Calculated properties

At the PBEsol+DMFT at 600 K, paramagnetic level, Cr2Ca3O6 (C2/m, no. 12) (double counting: following, kelvin: 600) shows a paramagnetic bandgap Eg calculated with DMFT of 2.7 eV, a maximum persistent local magnetic moment along one axis in the paramagnetic state (DMFT) of 2.9 μ_B and a largest DMFT instantaneous on-site magnetic moment (z component) of 3.08 μ_B.

According to r2SCAN+rVV10, PaCCl3 (P-1, no. 2) has a ρ of 4.52 g/cc, a formation energy with respect to competing phases of 200 meV atom⁻¹ and a cohesive energy per atom of 5.30 eV/atom.

At the DFT-r2SCAN level, CaSc2HfO6 (R3) shows a formation energy per atom of -3.71 eV/atom.

At the DFT (LDA) level, a 2D form of Si3H (P-3m1, no. 164) (thickness 1 layer) shows a cleavage energy of 0.15 J/m².

According to DFT-PBE, rock-salt SrTe (Fm-3m) has a computed Eg^dir of 2.414 eV. Measurements on it find a smallest direct gap of 3.6 eV (optical spectroscopy).

At the DFT-r2SCAN level, Na2KBN2 (I4/mmm, no. 139) shows a ρ of 2.26 g/cc, a formation energy with respect to competing phases of -36 meV atom⁻¹ and a cohesive energy per atom of 3.78 eV/atom.

At the DFT-r2SCAN level, Mo2HgPbS4 (P3m1, no. 156) shows a formation energy per atom of -0.68 eV/atom.

At the rSCAN level, Y2WO6 (Cmce) (remark: doubtful: it includes the strain energy of another functional's geometry) shows a formation energy per atom of -3.20 eV/atom. As measured, Y2WO6 (P2/c) has a formation enthalpy of -2929 kJ/mol, or -3.373 eV/atom.

At the DFT-r2SCAN level, antiperovskite RhFe3N shows a volume of 11.3 Å3/atom.

At the DFT-PBEsol level, Pd (Fm-3m) (+3.38% shear strain between [110] and [001]) shows a mean nearest-neighbour distance of 2.708 angstrom, a smallest first-neighbour distance of palladium of 2.708 angstrom and a longest Pd–X distance (X = first-shell neighbor) of 2.774 angstrom.

At the optB86b-vdW level, Te3I2 (C2/m, no. 12) shows a ρ of 5.67 g/cc.

At the vdW-DF-cx level, fcc Cu ((001) plane strained biaxially by -2.4%, remaining dimensions unchanged) shows a product of resistivity and electron mean free path in the ab plane of 6.348 10⁻¹⁶ Ω m², a ρλ figure of merit for c-axis transport of 6.274 10⁻¹⁶ Ω m², an E_strained − E_unstrained of 14.42 meV atom⁻¹ and an average in-plane stress (tensile positive) of -9.328 GPa.